* YSn2 (Cmcm, orthorhombic): r²SCAN density 6.85 g/cm³, energy above competing phases -20 meV/atom, cohesive energy 4.19 eV/atom, states at Fermi level 0.39 per eV per atom
* C2H9N4O4PS (P-1): r2SCAN+rVV10 mean Bader charge (C) 1.33 e, mean Bader charge (H) 0.54 e, mean Bader charge (P) 3.87 e, mean Bader charge (O) -1.51 e, mean Bader charge (N) -1.32 e, mean Bader charge (S) -0.06 e
* Pd2AgAu8 (C2/m, monoclinic): r²SCAN volume 17.0 Å³/atom
* La2TaO4Cl3 (Pmmn): r²SCAN electron effective mass 1.60 m_e
* ScZn (Pm-3m, cubic): r²SCAN density 4.95 g/cm³, energy above competing phases 43 meV/atom, cohesive energy 3.11 eV/atom, states at Fermi level 0.76 per eV per atom
* Mn3FeCo4 (P4/mmm, tetragonal): r²SCAN volume 11.5 Å³/atom
* K4BeP2 (R-3m, rhombohedral), P_{i}: HSE (remark: further charges may be stable) transition level above valence band (0/-1) 1.60 eV, transition level below conduction band (0/-1) 0.28 eV
* GaAlO3 (R32, rhombohedral), Al_{i}: r2SCAN with HSE06 band edges transition level above valence band (+1/0) 5.99 eV, transition level below conduction band (+1/0) 0.03 eV
* MoSi3 (Fddd, orthorhombic): r²SCAN formation energy -0.26 eV/atom
* magnesium monoxide (MgO) (Pm-3m, cubic), under 12 GPa pressure: r²SCAN volume 8.4 Å³/atom [observed: MgO (Fm-3m) at ambient pressure: volume = 9.35 Å³/atom (300 K, diffraction)]
* KGeTaO5 (Pna21): HSE theoretical band gap 5.68 eV
* AlHf4N3 (P63/mmc): r²SCAN interband ε2 (3 eV) 9.7, interband ε2 (5 eV) 4.7
* Ba2ZnSb2 (Ibam, orthorhombic): HSE06 + SOC undoped Seebeck coefficient (a, 300 K) 593 μV/K, undoped Seebeck coefficient (a, 600 K) 289 μV/K, undoped Seebeck coefficient (a, 900 K) 169 μV/K, undoped Seebeck coefficient (b, 300 K) 75 μV/K, undoped Seebeck coefficient (b, 600 K) -63 μV/K, undoped Seebeck coefficient (b, 900 K) -110 μV/K
* Mg8ThSi7F48(01-12) (R-3, rhombohedral): r²SCAN surface energy 0.43 J/m2
* Mg2PtZn6 (C2/m): r²SCAN permittivity at 633 nm (ε1) -13, permittivity at 633 nm (ε2) 24
* Ba2RuH6 (Fm-3m), neutral Ba vacancy, 36-atom cell, from the pure elements: GGA-PBEsol formation energy 5.77 eV
* Na3Mg2NpS6 (C2/m, monoclinic): r²SCAN energy above hull 19 meV/atom, cohesive energy 3.97 eV/atom, density 3.67 g/cm³, formation energy with spin-orbit coupling -1.584 eV/atom
* BaAg(CO3)2 (C2/c, monoclinic): r²SCAN mean phonon frequency (Ag) 117 cm-1, mean phonon frequency (Ba) 98 cm-1, mean phonon frequency (C) 963 cm-1, mean phonon frequency (O) 475 cm-1
* Ta2WMoN4 (P2/m), neutral Mo vacancy, 32-atom cell, from the pure elements: GGA-PBEsol formation energy 0.86 eV
* Zr2Mn3Ni4 (C2/m, monoclinic): r²SCAN plasma frequency 1.69 eV, rms Fermi velocity 1.47 ×10⁵ m/s, resistivity times mean free path 27.9 ×10⁻¹⁶ Ω m², lowest plasma frequency 1.49 eV, highest plasma frequency 1.98 eV, resistivity times mean free path along best axis 21.1 ×10⁻¹⁶ Ω m²
* Li4Ca3Si2N6 (C2/m, monoclinic), holes in the valence band: r2SCAN + SOC Seebeck coefficient at 900 K (doping 1e+18 per cm³) 718 μV/K, Seebeck coefficient at 900 K (doping 1e+19 per cm³) 520 μV/K, Seebeck coefficient at 900 K (doping 1e+20 per cm³) 323 μV/K, Seebeck coefficient at 900 K (doping 1e+21 per cm³) 135 μV/K
* GeS2 (P42/nmc), S on Ge's site: DD-RSH-CAM transition level above valence band (-1/-2) 1.90 eV, transition level below conduction band (-1/-2) 0.91 eV
* ordered AlP0.5As0.25Sb0.25 (R3m, rhombohedral): GGA-PBEsol shear modulus (Hill average) 38.64 GPa, Young's modulus (Hill average) 98.34 GPa, elastic constant C11 130.4 GPa, elastic constant C12 45.48 GPa, elastic constant C13 38.49 GPa
* witherite (BaCO3) (Pnma): HSE theoretical band gap 6.29 eV